{"formula": "FeIr2MnTa2Zn2", "sg": "P-4m2, no. 115", "xc": "DFT-r2SCAN", "magnitude of the Mn quadrupole coupling constant [MHz]": 9.07, "max. NQR freq. (Mn) [MHz]": 2.72, "principal EFG component Vzz at the Fe site [×10²¹ V/m²]": 0.14, "EFG asymmetry parameter η at the Fe site": 0.00, "principal EFG component Vzz at the Zn site [×10²¹ V/m²]": -0.59, "EFG asymmetry parameter η at the Zn site": 0.29}
{"formula": "InLuN4Sc2", "sg": "Pmmm, no. 47", "xc": "DFT (LDA)", "remark": "doubtful: it includes the strain energy of another functional's geometry", "ΔHf [eV/atom]": -1.6}
{"formula": "BrIP2Pb4", "sg": "P2/m, no. 10", "xc": "LC-ωPBE", "atomic volume [Å³ per atom]": 30}
{"formula": "NiSTl", "sg": "P21/c, no. 14", "xc": "r²SCAN+rVV10", "principal EFG component Vzz at the S site [×10²¹ V/m²]": -5.03, "EFG asymmetry parameter η at the S site": 0.71, "magnitude of the S quadrupole coupling constant [MHz]": 8.44, "max. NQR freq. (S) [MHz]": 4.56}
{"formula": "beta-O7V2Zn2", "sg": "C2/m, no. 12", "xc": "DFT-HSE06", "calculated band gap Eg [eV]": 3.9}
{"formula": "Ga2SSeTe", "sg": "Cc, no. 9", "xc": "r²SCAN+rVV10", "C11 [GPa]": 48.4, "C12 [GPa]": 28.6, "C13 [GPa]": 7.5, "C22 [GPa]": 81.9, "C23 [GPa]": 13.6, "C33 [GPa]": 91.1}
{"formula": "delafossite-type CuAlO2(01−12)–CuPd(110) interface", "xc": "r²SCAN+rVV10", "remark": "this method failed a lab check: a work of adhesion's change between two substrates", "ideal work of separation [J/m²]": 1.36, "work of adhesion Wad (at most 2γ_metal) [J/m²]": 1.36, "contact angle (CA) [°]": 108}
{"formula": "ReO3", "sg": "P6322", "xc": "DFT-r2SCAN", "mass density [g cm⁻³]": 8.608, "average nearest-neighbor distance ⟨dNN⟩ [angstrom]": 1.888, "lattice constant a [angstrom]": 4.842, "cell parameter along the c axis [angstrom]": 4.451, "minimum pair distance r_min around Re sites [angstrom]": 1.888, "measured": "a = 4.848, c = 4.48 Å; ReO3 (Pm-3m): density = 7.43 g/cm³"}
{"formula": "Bi5O9Sr", "sg": "P1, no. 1", "xc": "r²SCAN+rVV10", "principal EFG component Vzz at the Sr site [×10²¹ V/m²]": 3.23, "EFG asymmetry parameter η at the Sr site": 0.60, "magnitude of the Sr quadrupole coupling constant [MHz]": 23.9, "max. NQR freq. (Sr) [MHz]": 3.86}
{"formula": "Ni2NpO8Pd", "sg": "Cmmm, no. 65", "xc": "DFT-HSE06", "calculated band gap Eg [eV]": 0.5}
{"formula": "Li6Sr3Pb5", "sg": "Immm", "xc": "DFT-r2SCAN", "Drude plasma frequency [eV]": 2.83, "root-mean-square Fermi velocity [×10⁵ m/s]": 5.01, "product of electrical resistivity ρ and carrier mean free path λ [×10⁻¹⁶ Ω m²]": 32.5, "min. plasma freq. [eV]": 2.07, "plasma frequency along the direction where it is highest [eV]": 3.16, "product of resistivity and electron mean free path along the most favourable axis [×10⁻¹⁶ Ω m²]": 25.3}
{"formula": "AgPd3Sr2Zn4", "sg": "P-4m2, no. 115", "xc": "DFT-r2SCAN", "atomic volume [Å³ per atom]": 20}
{"formula": "CdHgTe2", "sg": "Pmn21, no. 31", "xc": "r²SCAN+rVV10", "per-atom electron population of the occupied Hg(5d) states": 10, "occupied Hg 5d band center relative to the valence band maximum [eV]": -6.88, "per-atom electron population of the occupied Cd(4d) states": 10, "occupied Cd 4d band center relative to the valence band maximum [eV]": -8.57, "per-atom electron population of the occupied Te(5s) states": 1.9, "occupied Te 5s band center relative to the valence band maximum [eV]": -11.13}
{"formula": "CuLaPt2Ti", "sg": "I-4m2, no. 119", "xc": "DFT-r2SCAN", "reflectance at 450 nm [%]": 49, "reflectance at 550 nm [%]": 49, "reflectance at 633 nm [%]": 48, "reflectance at 650 nm [%]": 49}
{"formula": "O8P2SnSr", "sg": "C2/m, no. 12", "xc": "DFT-r2SCAN", "C46 [GPa]": -15.2}
{"formula": "Mg8Au2In", "sg": "C2/m", "xc": "DFT-r2SCAN", "N(EF) including spin-orbit coupling [per eV per atom]": 0.38}